Calculated properties

Gd2VO8As (I-4m2) was studied in DFT (r2SCAN), where its mean on site force constant (Gd) equals 215 N/m, its mean on site force constant (V) equals 817 N/m, its mean on site force constant (As) equals 789 N/m and its mean on site force constant (O) equals 250 N/m. HfZr3O8 (P-1) was studied in GW (G0W0@r2SCAN), where its calculated least direct gap equals 5.75 eV, its quasiparticle weight at valence top equals 0.77, its quasiparticle weight at conduction bottom equals 0.82, its calculated band gap with spin-orbit coupling equals 5.69 eV and its calculated least direct gap with spin-orbit coupling equals 5.75 eV. AlGaNAs (Cc) was studied in PBEsol on HSE06 bands+SOC, where its electron mobility at 300 K (mean over directions) equals 1465 cm²/(V s) and its hole mobility at 300 K (mean over directions) equals 13.90 cm²/(V s). SnZrNi2O6 (R3) (ISPIN = 1) was studied in SCAN, where its calculated band gap equals 0.00 eV. Within r2SCAN+U, RuFeMg2O6 (R3) (evaluated at temperature T = 600 K) is found to have a frequency below which heat is carried (50%) of 85 cm-1 and a frequency below which heat is carried (90%) of 177 cm-1. Within DFT (r2SCAN), NH4Be2(BO3)F2 (R3) is found to have a powder d of 0.41 pm/V, a largest d with pump and harmonic polarised alike of 0.59 pm/V and a Miller ratio of 0.219 pm/V. EuS2C2N2 (C2/c) was studied in DFT (r2SCAN), where its electrons per atom (filled shells, N 2p) equals 3.6, its band centre from the valence band top (filled shells, N 2p) equals -6.36 eV, its electrons per atom (filled shells, S 3p) equals 4.2 and its band centre from the valence band top (filled shells, S 3p) equals -5.03 eV. ScErS3 (Pnma) was studied in DFT (r2SCAN), where its electronic permittivity equals 7.24, its ionic permittivity equals 12.9, its refractive index equals 2.69, its birefringence equals 0.083, its reflectance below the gap equals 0.210 and its electronic polarisability equals 16.9 Å³ per formula unit. Sn2ScLa2 (P4/mbm) was studied in DFT (r2SCAN), where its volume equals 30.5 Å³/atom. La8NiRh5 (I-4) was studied in DFT (r2SCAN), where its resistivity times mean free path along worst axis equals 32.2 ×10⁻¹⁶ Ω m². Within DFT (r2SCAN), CuZr4Si (P4/mcc) is found to have a shear modulus of 39.5 GPa, a Young's modulus of 107 GPa, a Poisson ratio of 0.35, a density of 6.55 g/cm³ and a hydrostatic bulk modulus of 117 GPa. Within r2SCAN+SOC, holes in Rb4CaBr6 (R-3c) (remark: The holes are so heavy that they may hop rather than move in bands, which the calculation assumes) is found to have a Seebeck coefficient at 300 K (doping 1e+18 per cm³) of 624 μV/K, a Seebeck coefficient at 300 K (doping 1e+19 per cm³) of 426 μV/K, a Seebeck coefficient at 300 K (doping 1e+20 per cm³) of 236 μV/K and a Seebeck coefficient at 300 K (doping 1e+21 per cm³) of 84 μV/K. Within DFT (r2SCAN), Hf2MnSi2 (C2/m) is found to have a resistivity times mean free path along worst axis of 48.9 ×10⁻¹⁶ Ω m². Within r2SCAN+U, V6Fe4Ca3O24 (P-1) is found to have an energy above hull of 14 meV/atom and a density of 3.46 g/cm³. tetragonal Ru2Ge3 was studied in SCAN, where its volume equals 15.0 Å³/atom. In the lab, Ru2Ge3 (P-4c2) shows a volume of 14.76 Å³/atom (diffraction). Within DFT (r2SCAN), AlLiB14 (Imma) (evaluated at temperature T = 600 K) is found to have a frequency below which heat is carried in 100 nm grains (90%) of 668 cm-1. Within DFT-PBEsol, Be2KBO3F2 (R32) (relaxed from C2) is found to have a volume of 11.8 Å³/atom. Experiment gives it a volume of 11.78 Å³/atom (diffraction). Within DFT (r2SCAN), GaScZn3O6 (R3m) (remark: signs depend on the cell's orientation) is found to have an electrons' part of the Pockels coefficient (r51) of -0.44 pm/V, an electrons' part of the Pockels coefficient (r13) of -0.43 pm/V, an electrons' part of the Pockels coefficient (r33) of -0.14 pm/V and an electrons' part of the Pockels coefficient (r22) of -0.01 pm/V. InGaAs2(001) (P-4m2) [zincblende (100)] with a CdSe(100) (F-43m) overlayer, coincidence cell 4 was studied in hybrid DFT (HSE06) (remark: not checked against measurements), where its valence offset (film less substrate) equals -0.69 eV and its conduction offset (film less substrate) equals 0.11 eV. Within GW (G0W0@r2SCAN), In4AlAs4Sb (R3m) (+2.25% shear strain between [1-100] and [11-20]) (remark: doubtful: the result may have an error that comes from the set-up or the analysis) is found to have a calculated band gap of 0.55 eV. Within r2SCAN+rVV10, SrBa2Te3 (P-3m1) is found to have a highest phonon frequency of 153 cm-1, a highest longitudinal phonon frequency at gamma of 153 cm-1, a mean phonon frequency of 87 cm-1, a Debye temperature of the mean phonon frequency of 167 K, a widest phonon gap of 0 cm-1 and a zero point energy of 16.2 meV/atom. Within MS2, AlCu2Rh (P4/mmm) is found to have a formation energy of -0.44 eV/atom. TiCdLiNaO4 (I-4) (+3% (001) biaxial strain, out-of-plane dimension fixed) was studied in hybrid DFT (HSE06), where its calculated smallest direct gap equals 5.100 eV. amorphous zirconium bismuth titanium oxide (Bi/(Zr+Bi+Ti) = 0.37, Ti/(Zr+Bi+Ti) = 0.13) was studied in r2SCAN+rVV10 (remark: a learned potential made the glass; this method failed its lab check; its conductivities tend to be low), where its Allen-Feldman thermal conductivity (100 K) equals 0.362 W/(m K), its Allen-Feldman thermal conductivity (150 K) equals 0.506 W/(m K), its Allen-Feldman thermal conductivity (200 K) equals 0.611 W/(m K), its Allen-Feldman thermal conductivity (250 K) equals 0.685 W/(m K), its Allen-Feldman thermal conductivity (400 K) equals 0.799 W/(m K) and its Allen-Feldman thermal conductivity (500 K) equals 0.834 W/(m K). Within DFT (r2SCAN), Mn2Sc6Sb (Immm) is found to have a volume of 21.7 Å³/atom. The (0001) surface of HoCd2 (P6/mmm) (ending in Ho over 2 Cd) was studied in DFT (r2SCAN), where its work function equals 2.78 eV. The (0 1 1) surface of CuMgSe2O8 (P21/c) (terminated by O over O, from the bulk band edges) was studied in hybrid DFT (HSE06), where its surface ionization energy equals 9.70 eV. Ag2Au3Al (Cmmm) was studied in DFT (r2SCAN), where its mean Bader basin volume (Ag) equals 16.1 Å³, its mean Bader basin volume (Au) equals 21.1 Å³ and its mean Bader basin volume (Al) equals 6.6 Å³. orthorhombic W3In2O12 was studied in r2SCAN+D3(BJ)+SOC, where its volume equals 18.3 Å³/atom. Measurements on it find a volume of 18.38 Å³/atom (diffraction). Within hybrid DFT (HSE06), FeNa2O4 (Cmcm) is found to have a calculated least direct gap of 3.35 eV. RhMgF6 (R-3) was studied in DFT (r2SCAN), where its Curie temperature equals 1.9 K, its mean field temperature equals 2.8 K, its Curie Weiss temperature equals 2.8 K, its magnon bandwidth equals 3.0 meV, its spin wave stiffness equals 4.5 meV Å² and its exchange stiffness equals 0.02 pJ/m. Within r2SCAN+U, TiOF (P2/m) is found to have an elastic constant (C11) of 315 GPa, an elastic constant (C12) of 141 GPa, an elastic constant (C13) of 24.4 GPa, an elastic constant (C22) of 343 GPa, an elastic constant (C23) of 38.4 GPa and an elastic constant (C33) of 522 GPa.